First-principles data

According to DFT-r2SCAN, WPt5 (Cmmm) has a W 5d electron count per atom (filled states) of 4.7, an occupied W 5d band center relative to the Fermi level of -4.10 eV, a Pt 5d electron count per atom (filled states) of 8.9 and an occupied Pt 5d band center relative to the Fermi level of -3.88 eV.

Experiment gives NbSe2 (P63/mmc) a density of 6.3 g/cm³. At the r2SCAN+rVV10 level, 2H-niobium diselenide shows a density ρ of 6.22 g/cc, a cohesive energy E_c of 5.07 eV/atom and a density of states at the Fermi level of 0.335 per eV per atom.

At the DFT-r2SCAN level, Sr2AuIn3 (Fmmm) shows a L* of 80, an a* of 4, a CIE b* of 16 and a colour coordinate C* (CIELAB) of 17.

At the DFT-PBEsol level, ordered Cd0.5Mg0.5S (I-42d) (on the lattice of PbMgS2) shows an electron band mass of 0.18 mₑ.

According to DFT-r2SCAN, Ti5Ru6In (Immm) has a bare intraband plasma frequency ħω_p of 3.45 eV, a minimum Drude plasma frequency over polarization directions of 3.23 eV, a lowest plasmon frequency of 12.65 eV, a percentage of solar radiation absorbed by an opaque slab of 44 %, a T_lum (film thickness 10 nm) of 11 % and a width of the hyperbolic frequency range of 0.00 eV.

According to r2SCAN+rVV10 with HSE06 band edges, the Pnma Sb2Se3(100)/Cmc2_1 SrBi2Ta2O9(100) heterojunction has a valence band lineup (film measured from the substrate) of 2.00 eV and a conduction band lineup (film measured from the substrate) of -0.396 eV.

According to r2SCAN+rVV10, CsSiTe3 (Cc) has an electron effective mass m_n* (density of states) of 1.1 mₑ, a 300 K effective density of conduction-band states N_C of 3e+19 cm^-3, a ΔE to next CB of 0.00 eV, a hole effective mass of 1.5 mₑ, a hole DOS effective mass of 1.5 mₑ and a valence band effective density of states N_v at 300 K of 4.8e+19 cm^-3.

According to DFT-r2SCAN, CsSm(SeO3)2 (C2/c) has a volume of 18 A^3/atom.

In the lab, unstrained SrBi2O6 (P-31m) shows a = 5.541, c = 5.34 Å (diffraction). According to DFT-HSE06, SrBi2O6 (P-31m) (+4.5% biaxial strain in the (10-10) plane) has a length of lattice vector c of 5.635 Å, a density ρ of 6.586 g/cc, an average nearest-neighbor distance of 2.149 Å, a shortest bond length from Sr to its first coordination sphere of 2.622 Å, a longest Sr–neighbour distance in the first coordination sphere of 2.732 Å and an out-of-plane strain normal to (10-10) of -3.138 %.

According to SCAN+rVV10, Cd2Mg2SeTe3 (P3m1) has a formation energy per atom of -0.8 eV/atom.

According to DFT-r2SCAN, Ba2Zn3AlSn4 (P-4m2) has an elastic stiffness constant C11 of 73.3 GPa, an elastic stiffness constant C12 of 46.3 GPa, an elastic stiffness constant C13 of 30.4 GPa, an elastic stiffness constant C33 of 92.3 GPa, an elastic stiffness constant C44 of 41.7 GPa and an elastic stiffness constant C66 of 30.3 GPa.

At the r2SCAN+rVV10 shifted to the HSE06 gap level, Cu2GaAlTe4 (I-4) shows a refractive index extrapolated to infinite wavelength of 3.00, a clamped-ion dielectric permittivity ε(∞) of 9.03, an optical constant n at 589 nm of 3.64, a birefringence Δn at long wavelengths of 0.011, an optical anisotropy Δn (589 nm) of 0.039 and an absorption threshold for vertical transitions at α = 1 μm⁻¹ of 1.78 eV.

At the DFT-r2SCAN level, Li2Nb2SeS3 (P3m1) (at 300 K) shows a κ_L along a of 14 W/m·K, a κ_lat (b axis) of 14 W/m·K and a phonon thermal conductivity parallel to c of 1.3 W/m·K.

At the DFT-r2SCAN level, Ir6Cu3AlIn2 (C2/m) (remark: without LO-TO splitting) shows a highest Γ-point phonon frequency of 341 1/cm.

At the r2SCAN+rVV10 level, YScSb2 (R-3m) shows a ρλ along the worst axis of 57.0 ×10⁻¹⁶ Ω m².

According to r2SCAN+D4, HgV2O6 (mercury(II) metavanadate) (Cmce) has a density ρ of 5.17 g/cc and an energy above the convex hull of competing phases of 28 meV atom⁻¹.

At the DFT-HSE06 level, Na2AuP (P6_3/mmc) shows a magnetic moment of 0.0 Bohr magnetons per atom.

At the DFT-r2SCAN level, Sr3Ir2Ge4 (C2/m) shows a DOS(E_F) of 0.42 per eV per atom.

At the HSE06 + SOC level, the interface of InAs with In0.8125Al0.1875P, pseudomorphic on InP(001) shows a conduction band lineup (second layer measured from the first layer) of 0.722 eV, a valence band lineup (first layer measured from the second layer) of 0.635 eV, a theoretical E_g(first layer) of 0.319 eV and a theoretical E_g(second layer) of 1.676 eV.

According to DFT-r2SCAN, La3PtSn3 (C2/m) has a formation energy per atom of -1.0 eV/atom.

At the DFT-r2SCAN level, ZrTaSi2As2 (P4mm) shows an average volume of zirconium atoms by Bader partitioning of 13.3 Å³, an average volume of tantalum atoms by Bader partitioning of 14.0 Å³, an average volume of silicon atoms by Bader partitioning of 16.7 Å³ and an average volume of arsenic atoms by Bader partitioning of 20.7 Å³.

According to r2SCAN with HSE06 band edges, H at an interstitial site (H(i)) in PbFCl-type yttrium fluorosulfide (in the growth that favours it most) has a formation energy in the +1 charge state with the Fermi level at the valence band maximum of 0.18 eV, a formation energy in the 0 charge state with the Fermi level at the valence band maximum of 2.44 eV and a formation energy in the -1 charge state with the Fermi level at the valence band maximum of 5.07 eV.

At the r2SCAN+rVV10 level, Bi5Sb3S12 (R3) shows a magnetic moment of 0.0 Bohr magnetons per atom.

According to PBEsol+SOC, MgPt2Co (C2/m) has a magnetic moment of 0.5 Bohr magnetons per atom.